Formula, Space group, Case, Functional, Result, expt.
CuAlS2, "C2, No. 5", -, DFT (PBEsol), lowest optical phonon at the zone centre (negative if imaginary) 47.61 cm⁻¹; mean Grüneisen parameter at 300 K 0.054; heat capacity at constant pressure at 300 K 86.68 J/(mol K); entropy at 298.15 K 118.60 J/(mol K), -
CsBr, "P63/mmc, No. 194", input structure in space group P63/mmc, r2SCAN meta-GGA, lowest optical phonon at the zone centre (negative if imaginary) 47.30 cm⁻¹; mean linear thermal expansion coefficient at 300 K 34.84 10⁻⁶/K; thermal expansion coefficient across the c axis at 300 K 33.60 10⁻⁶/K; thermal expansion coefficient along the c axis at 300 K 37.31 10⁻⁶/K; mean Grüneisen parameter at 300 K 1.449; heat capacity at constant pressure at 300 K 51.76 J/(mol K), "CsBr (Pm-3m): linear thermal expansion coefficient 47.2 10⁻⁶/K (300 K), Grüneisen parameter 2 (283 K), heat capacity 52.9 J/(mol K) (298 K); CsBr (cubic, Pm-3m): linear thermal expansion coefficient 48 10⁻⁶/K (single crystal)"
half-Heusler ZrIrAs, F-43m, -, PET-OMAD-S (machine-learned potential), lowest optical phonon at the zone centre (negative if imaginary) 154.1 cm⁻¹; mean linear thermal expansion coefficient at 300 K 4.151 10⁻⁶/K; mean Grüneisen parameter at 300 K 0.941; heat capacity at constant pressure at 300 K 71.10 J/(mol K); entropy at 298.15 K 101.70 J/(mol K), -
RuIrGa2, Fm-3m, -, PET-OMAD-S (machine-learned potential), lowest optical phonon at the zone centre (negative if imaginary) 156.1 cm⁻¹; mean linear thermal expansion coefficient at 300 K 10.16 10⁻⁶/K; mean Grüneisen parameter at 300 K 2.266; heat capacity at constant pressure at 300 K 96.28 J/(mol K); entropy at 298.15 K 132.76 J/(mol K), -
Pt2CuAl, "Pmmm, No. 47", -, r2SCAN meta-GGA, lowest optical phonon at the zone centre (negative if imaginary) 88.70 cm⁻¹; mean linear thermal expansion coefficient at 300 K 9.960 10⁻⁶/K; mean Grüneisen parameter at 300 K 2.285; heat capacity at constant pressure at 300 K 95.96 J/(mol K); entropy at 298.15 K 136.08 J/(mol K), -
Hf3ZrO, "Pm-3m, No. 221", -, r2SCAN meta-GGA, lowest optical phonon at the zone centre (negative if imaginary) 116.6 cm⁻¹; mean linear thermal expansion coefficient at 300 K 7.218 10⁻⁶/K; mean Grüneisen parameter at 300 K 1.464; heat capacity at constant pressure at 300 K 117.40 J/(mol K); entropy at 298.15 K 171.50 J/(mol K), -
cotunnite-type PbBr2, "Pnma, No. 62", P = 2 GPa, PET-OMAD-S (machine-learned potential), lowest optical phonon at the zone centre (negative if imaginary) 21.23 cm⁻¹; mean linear thermal expansion coefficient at 300 K 20.30 10⁻⁶/K; mean Grüneisen parameter at 300 K 1.472; heat capacity at constant pressure at 300 K 75.63 J/(mol K); entropy at 298.15 K 151.89 J/(mol K), "PbBr2 (Pnma) at ambient pressure: heat capacity 80.53 J/(mol K) (298 K); PbBr2 (orthorhombic, Pnma) at ambient pressure: standard entropy 161.5 J/(mol K) (298 K)"
Ag3Al, "P-6m2, No. 187", -, DFT (PBEsol), lowest optical phonon at the zone centre (negative if imaginary) 62.17 cm⁻¹; mean linear thermal expansion coefficient at 300 K 17.00 10⁻⁶/K; thermal expansion coefficient across the c axis at 300 K 18.60 10⁻⁶/K; thermal expansion coefficient along the c axis at 300 K 13.81 10⁻⁶/K; mean Grüneisen parameter at 300 K 2.366; heat capacity at constant pressure at 300 K 99.52 J/(mol K), Ag3Al (P4332): heat capacity 102 J/(mol K) (288 to 373 K); Ag3Al (cubic): linear thermal expansion coefficient 21.1 10⁻⁶/K (298 K)
geikielite (MgTiO3), -, -, DFT (PBEsol), lowest optical phonon at the zone centre (negative if imaginary) 223.5 cm⁻¹; mean linear thermal expansion coefficient at 300 K 8.052 10⁻⁶/K; mean Grüneisen parameter at 300 K 1.389; heat capacity at constant pressure at 300 K 92.90 J/(mol K); entropy at 298.15 K 75.10 J/(mol K), "linear thermal expansion coefficient 9.2 10⁻⁶/K (313 to 673 K, commercial dielectric ceramic grade), heat capacity 91.88 J/(mol K) (298 K), standard entropy 74.6 J/(mol K) (298.15 K, evaluated table of thermochemical data)"
delafossite PtCoO2, -, -, PET-OMAD-S (machine-learned potential), lowest optical phonon at the zone centre (negative if imaginary) 156.6 cm⁻¹; mean linear thermal expansion coefficient at 300 K 5.116 10⁻⁶/K; thermal expansion coefficient across the c axis at 300 K 5.402 10⁻⁶/K; thermal expansion coefficient along the c axis at 300 K 4.544 10⁻⁶/K; mean Grüneisen parameter at 300 K 1.317; heat capacity at constant pressure at 300 K 70.80 J/(mol K), -
PbCdSTe, R3m, -, DFT (PBEsol), lowest optical phonon at the zone centre (negative if imaginary) 39.01 cm⁻¹; mean linear thermal expansion coefficient at 300 K 17.08 10⁻⁶/K; mean Grüneisen parameter at 300 K 0.824; heat capacity at constant pressure at 300 K 97.76 J/(mol K); entropy at 298.15 K 186.48 J/(mol K), -
CuGaSe2, "P-4m2, No. 115", -, PET-OMAD-S (machine-learned potential), lowest optical phonon at the zone centre (negative if imaginary) 65.87 cm⁻¹; mean linear thermal expansion coefficient at 300 K 7.525 10⁻⁶/K; mean Grüneisen parameter at 300 K 0.829; heat capacity at constant pressure at 300 K 95.16 J/(mol K); entropy at 298.15 K 146.88 J/(mol K), "CuGaSe2 (chalcopyrite, I-42d): linear thermal expansion coefficient 5.2 10⁻⁶/K (along c, 300 to 670 K)"